Calculated properties

Task: estimate the optB86b-vdW result for AgHgTi2 in P4/mmm (remark: the magnetic order is undecided).
Answer: magnetic moment per atom 0.03 μ_B/atom

Q: What does r²SCAN give for MoTaW2 in P4mm?
A: The lowest optical phonon frequency at Γ (imaginary shown as negative) is 119.5 cm⁻¹.

Task: estimate the G₀W₀@r2SCAN result for Ba2NbO6Tl in Fm-3m (start: r²SCAN).
Answer: lowest direct QP gap from one-shot GW starting from r2SCAN 4.16 eV and smallest vertical gap minus band gap by single-shot GW on r2SCAN orbitals 0.22 eV

Task: estimate the PBEsol+DMFT at 600 K, paramagnetic result for Fe2Na2NiO5 in P21/m (double counting: following, kelvin: 600).
Answer: DMFT spectral gap in the paramagnetic state 4.2 eV, largest long-lived local moment along one axis in paramagnetic DMFT 4.7 μB and largest equal-time local moment ⟨m_z²⟩^(1/2) from dynamical mean-field theory (DMFT) 4.77 μB

Q: What does PBEsol give for B2CoW2 in Immm?
A: The intrinsic resistivity at 300 K is 17.5 μΩ·cm.

Q: What does r²SCAN give for LiNaSb2Te4 in R-3m?
A: The mass density is 5.38 g/cm³, the decomposition energy (negative if stable) is 15 meV per atom and the E_coh is 2.62 eV/atom.

Q: What does r2SCAN+D3(BJ) give for In2O2BrI in P4mm (on the lattice of Bi2O2BrI)?
A: The calculated electronic band gap is 0.39 eV.

Task: estimate the r²SCAN result for gray tin (Sn) (+2.25% biaxial strain in the (110) plane).
Answer: density of states within about 0.2 eV of the Fermi energy 0.051 states/eV per atom, E_strain 9.348 meV per atom and average in-plane stress (σ_xx + σ_yy)/2 (tensile > 0) 1.826 GPa

Q: What does LDA give for MoNW in I41md?
A: The density of states within about 0.2 eV of the Fermi energy is 0.633 states/eV per atom.

Task: estimate the PBE result for B4LaRu4 in P42/n.
Answer: formation energy -0.47 eV/atom

Q: What does r²SCAN give for Ca3K9Rh4Si4 in Fmmm?
A: The formation energy is -0.50 eV/atom.

Task: estimate the r²SCAN result for InS2Zr in R3m.
Answer: magnetic moment per atom 0.00 μ_B/atom

Q: What does PBEsol give for MnP-type NiSi in Pnma?
A: The incompressibility is 184 GPa.
Measurements on it find a bulk modulus of 165 GPa (powder, 300 K, synchrotron X-ray diffraction in a diamond anvil cell).

Q: What does PBE give for C3Cr2Y2 in C2/m?
A: The calculated electronic band gap is 0.00 eV.

Task: estimate the r²SCAN result for C2SiTa in P-4m2.
Answer: density of states within about 0.2 eV of the Fermi energy 0.497 states/eV per atom, average band velocity magnitude at E_F 4.241 10⁵ m/s, direction-averaged Drude plasma frequency 4.690 eV, in-plane Drude plasma frequency 5.085 eV, bare c-axis plasma frequency ω_p,c 3.780 eV and product of resistivity and electron mean free path, averaged over directions 10.71 10⁻¹⁶ Ω m²

Q: What does r²SCAN give for Br3Cu2Li in Imm2?
A: The electron Fröhlich coupling constant α is 1.04, the Fröhlich polaron binding energy for electrons is 27.8 meV, the hole Fröhlich coupling constant α is 2.47, the binding energy of the large hole polaron is 67.7 meV, the ⟨ħω_LO⟩ is 26 meV and the electronic dielectric constant used for the polaron calculation is 3.97.

Task: estimate the LDA against the same mixture result for B2C2Ti3 in R-3m (compare: mixture).
Answer: formation energy with respect to competing phases (LDA) 4 meV per atom

Task: estimate the WC result for HfNNb in P4/nmm.
Answer: density of states within about 0.2 eV of the Fermi energy 0.471 states/eV per atom

Task: estimate the GFN1-xTB (tight binding) result for zinc blende CGe (+2% biaxial strain in the (001) plane, other dimensions held).
Answer: E_strain 11.06 meV per atom and average in-plane stress (σ_xx + σ_yy)/2 (tensile > 0) 6.826 GPa

Q: What does r2SCAN+U give for Co3(BO3)2 in I-43m?
A: The calculated lowest direct bandgap is 2.77 eV.

Task: estimate the LDA result for CNNbTi in I41md.
Answer: volume per atom 10.2 Å³ per atom

Q: What does HSE06 give for LaCu3Se3 in P-31m?
A: The formation energy is -1.00 eV/atom.

Q: What does r²SCAN give for Pd5Th in C2/m?
A: The mass density is 12.20 g/cm³, the decomposition energy (negative if stable) is 47 meV per atom, the E_coh is 5.06 eV/atom and the density of states at the Fermi level is 0.37 per eV per atom.

Task: estimate the LDA result for NTiW in P3m1.
Answer: volume per atom 11.7 Å³ per atom